Calculated properties

Formula  Space group  Functional  Incompressibility [GPa]  expt.
Ta2PdSe4S2  C2/m  r²SCAN+rVV10  41  -
MgVPd2  #123  DFT (r2SCAN)  127  -
SrCaCr(PO4)2  P-1  r²SCAN+U  77  -
Ag2Zn2In2TeSe5  #1  PET-OMAD-S (machine-learned potential)  52  -
Ti4AgC2Sb  #187  PET-OMat-S (machine-learned potential)  124  -
Pd2InTe  #187  DFT (r2SCAN)  107  -
CdTl2GePo4  #121  r²SCAN+rVV10  27  -
GdY3Ir6Ga2  #160  SevenNet-l3i5 (machine-learned potential)  169  -
Rb2LiVO4  #36  DFT (r2SCAN)  38  -
LaBiO2Te  #107  DFT (r2SCAN)  71  -
Ti6C5O  #12  DFT (r2SCAN)  258  -
Ti4CoZn  #123  DFT (r2SCAN)  130  -
Sr2MnSnSe5  Cmc21  r²SCAN+rVV10  39  -
In5Ga2PSb6  #160  PET-OMat-S (machine-learned potential)  40  -
Mn8VSi15O40  P-1  r²SCAN+U  151  -
Mg2ZnNiO4  P2/m  r²SCAN+U  184  -
ScInO3  R-3  DFT (r2SCAN)  183  -
Se2S7  P31  r²SCAN+rVV10  11  -
Mo3Co2N  P4132  DFT (r2SCAN)  279  -
AgCuSn2Te4  #42  r²SCAN+rVV10  28  -
α-zinc pyrovanadate  #15  DFT (r2SCAN)  62  bulk modulus = 58 GPa (powder, synchrotron XRD under pressure)
Ni3Sn-type LaAl3  P63/mmc  DFT (r2SCAN)  65  bulk modulus = 63 GPa (high-pressure equation of state)
zinc indium telluride  #121  r²SCAN+rVV10  32  -
CoPt2Al4  #166  DFT (PBEsol)  170  -